In the gas phase, promethium has an ionization energy of 5.58 eV as a free atom.

In the gas phase, samarium has an ionization energy of 5.64 eV as a free atom.

Europium has an ionization energy of 5.67 eV.

The element gadolinium has an ionization energy of 6.15 eV.

Terbium has an ionization energy of 5.86 eV.

Tables give the ionization energy of dysprosium as 5.94 eV.

The ionization energy of the holmium atom is 6.02 eV.

The ionization energy of erbium is 6.11 eV.

The ionization energy of the thulium atom is 6.18 eV.

For ytterbium, the ionization energy is 6.25 eV.